With r2SCAN, we obtain for PuNi4Cd (F-43m, cubic) a magnitude of the spin contribution to the plutonium magnetic moment in the presence of SOC of 4.14 Bohr magnetons, a magnitude of the spin contribution to the nickel magnetic moment in the presence of SOC of 0.12 Bohr magnetons and a net spin magnetisation including spin-orbit coupling of 0.00 μB per formula unit.
Calculations on perovskite-type ErRh3B with r2SCAN yield an erbium 5d occupation number per atom of 1.9, an Er 5d-band center vs. E_F (occupied states) of -2.69 eV, a rhodium 4d occupation number per atom of 8.3, a Rh 4d-band center vs. E_F (occupied states) of -2.61 eV, a boron 2p occupation number per atom of 2.4 and a B 2p-band center vs. E_F (occupied states) of -4.43 eV.
With r2SCAN, we obtain for CoPt2Zn (Pmmm, orthorhombic) an unscreened Drude ħω_p of 6.42 eV, an unscreened plasma energy (minimum over polarisation directions) of 5.62 eV, a Q_LSP (−ε′/ε″) at 633 nm of 0.03, a total solar absorptance of an opaque surface of 37 %, a VLT (10 nm film) of 21 % and a spectral extent of optical hyperbolicity of 0.00 eV.
Calculations on K2Pu2O7 (C2/c, monoclinic) with r2SCAN yield an effective mass of holes in a direction inclined at 8° to [10−1] of 1.8 m_0, an effective mass of holes in a direction inclined at 26° to [101] of 4.2 m_0 and a hole mass along the b-axis of 6.1 m_0.
With r2SCAN+U+rVV10, we obtain for Co5FeO12 (C2/m, monoclinic) an in-plane hole effective mass m*_h,∥ of 2.6 m_0, a m_dh* of 3.8 m_0, a valence-band effective DOS at 300 K of 1.9e+20 cm^-3, an energy separation to the next valence band of the same spin of 0.09 eV and a ΔE to VB top of opposite spin of 0.11 eV.
With r2SCAN+rVV10, we obtain for the rhombohedral Ga2O3(10-11)/orthorhombic GeSe(100) interface an interfacial work of separation of 0.524 J m-2, a minimum interfacial distance of 1.96 Å and an interface dipole Δ of 0.435 eV.
With r2SCAN+rVV10, we obtain for the rhombohedral PdCoO2(0001)/tetragonal Hf3Ge2(100) interface an interfacial work of separation of 5.41 J m-2, a minimum interfacial distance of 2.41 Å and a Φ(film) − Φ(substrate) of 1.01 eV.
Calculations on a (111)-oriented surface of L12 Pd3Sn with the study of adsorption in HSE06+D4 (starting from r2SCAN's structures) yield a HSE06+D4 adsorption energy of hydrogen of -0.81 eV, an E_ads of CO (HSE06+D4) of -1.93 eV and an E_ads(H) − E_ads(CO) (HSE06+D4) of 1.11 eV.
With r2SCAN, we obtain for Ni5Sn3 (C2/c, monoclinic) an average Bader charge of Ni of -0.26 e and an average Bader charge of Sn of 0.44 e.
Calculations on CaAs2O6 (P-31m, trigonal) with GW (G₀W₀@r2SCAN) yield a computed direct band gap of 6.98 eV, a spectral weight of the quasiparticle peak at the VBM of 0.79, a QP renormalization factor Z_CBM of 0.84, a computed band gap including spin-orbit coupling of 6.66 eV and a computed lowest direct energy gap with spin–orbit effects of 6.98 eV.
With r2SCAN, we obtain for a (011)-oriented surface of Mg5In6Sn (Immm, orthorhombic) (outermost layer a half-occupied layer of Sn, subsurface In) a half the trace of the surface stress tensor (tensile positive) of 0.9 N/m.
Calculations on a (01-1)-oriented surface of BOS (P1, triclinic) (outermost layer O, subsurface O and 2 B, from the bulk band edges) with r2SCAN+rVV10 yield a CBM depth below vacuum of 4.53 eV.
With a thermal average over PBEsol's bands (fitted to HSE06's), we obtain for ordered Sr0.75Ca0.25O (Cmmm, orthorhombic) (carriers: electrons) an electron conductivity mass m*_c from the HSE06 band structure of 0.576 m_0.
Calculations on TiCuAl2 (P4/mmm, tetragonal) with r2SCAN, with independent particles yield an imaginary refractive index k of the film at 365 nm of 2.01 and a n (film, λ = 365 nm) of 2.78.
With revPBE+D3, we obtain for nine-layer rhombohedral BaRuO3 a magnetization M of 0.01 μB per atom. In experiments on BaRuO3 (3C cubic perovskite, Pm-3m), the saturation moment per atom is 0.16 μB.
With r2SCAN+rVV10, we obtain for LaAgTe2 (P2_1/c, monoclinic) (at T = 300 K) a frequency at which the normalised accumulated lattice thermal conductivity reaches 50% of 24 cm^-1 and a frequency at which the normalised accumulated lattice thermal conductivity reaches 90% of 85 cm^-1.
With r2SCAN, we obtain for Sr2HfPt4Ga3 (P-4m2, tetragonal) a mean Sr Bader volume of 17.9 Å³, a mean Hf Bader volume of 15.5 Å³, a mean Pt Bader volume of 26.4 Å³ and a mean Ga Bader volume of 15.6 Å³.
With r2SCAN, we obtain for TaNi2P2 (P-3m1) a mean atomic volume of 13.4 A^3/atom.
Calculations on ordered Sr1.5Ca0.5Sb (Ibam, orthorhombic) with r2SCAN+rVV10 yield a computed energy band gap of 0.00 eV.
With r2SCAN, we obtain for SrAg2SiSe2S2 (C2) a mean atomic volume of 23.6 A^3/atom.
With r2SCAN+rVV10 with HSE06 band edges, we obtain for 4H SiC(10-10) on a tetragonal ZnF2(110) substrate a valence band offset of the film with respect to the substrate of 3.24 eV and a conduction band offset of the film with respect to the substrate of 0.230 eV.
With r2SCAN, we obtain for BaTaO3 (Pm-3m, cubic) a compression modulus of 196 GPa.
With r2SCAN, we obtain for La5Sn4 (C2/m, monoclinic) a mean atomic volume of 33.0 A^3/atom. In the lab, La5Sn4 (Pnma) shows a volume of 32.83 Å³/atom (diffraction).
With r2SCAN+rVV10 shifted to the HSE06 gap, we obtain for Cs2K2OBr2 (I4/mmm, tetragonal) an ordinary refractive index at 589 nm of 1.67 and a refractive index at 589 nm for light polarized along c of 1.81.
Calculations on K3Y2PuSe6 (C2/m, monoclinic) with r2SCAN+rVV10 yield a potassium 3p occupation number per atom of 6.0, a K 3p-band center vs. VBM (occupied states) of -13.95 eV, an yttrium 4d occupation number per atom of 1.7, a plutonium 6d occupation number per atom of 2.0, a plutonium 5f occupation number per atom of 5.3 and a Pu 5f-band center vs. VBM (occupied states) of -0.57 eV.
With HSE06, we obtain for a vacancy of Si next to interstitial Li in alpha-quartz SiO2 (P3221) (remark: the host may rearrange around v_Si–Li_i(-1)) a (−2/−1) defect level above the top of the valence band of 4.18 eV and a (−2/−1) defect level below the bottom of the conduction band of 3.60 eV.
With LDA, we obtain for In4NAs2Sb (R3m, rhombohedral) (remark: doubtful: it includes the strain energy of another functional's geometry) a ΔE_f of -0.01 eV atom⁻¹.
With r2SCAN, we obtain for HfCo6Al5 (Cmmm, orthorhombic) a ΔE_f of -0.50 eV atom⁻¹.
Calculations on La2Cu3Ga (Fmmm, orthorhombic) with r2SCAN yield an unscreened Drude ħω_p of 3.25 eV, an unscreened plasma energy (minimum over polarisation directions) of 2.46 eV, a lowest bulk plasmon energy of 12.20 eV, a Q_LSP (−ε′/ε″) at 633 nm of 1.2, a total solar absorptance of an opaque surface of 34 % and a VLT (10 nm film) of 43 %.
Calculations on Sc2NiSi3 (Fmmm, orthorhombic) with r2SCAN (remark: metallic, and in good metals electrons carry most of the heat) yield a Pugh's ratio B/G of 1.55, a longitudinal speed of sound of 7.43 km s⁻¹, a shear wave velocity of 4.37 km s⁻¹, an average elastic wave velocity v_m of 4.84 km s⁻¹, a Debye temp. of 570 K and a minimum lattice thermal conductivity of 1.4 W m-1 K-1.
Calculations on a (010)-oriented surface of Cu2GeS3 (Imm2, orthorhombic) (film thickness 16.5 Å) with PBEsol yield a WF of 4.82 eV.
Calculations on NaCl-type ThN with r2SCAN0 yield a ΔE_f of -1.76 eV atom⁻¹. When it is measured, the formation enthalpy is -391.2 kJ/mol (298.15 K, National Bureau of Standards selected value).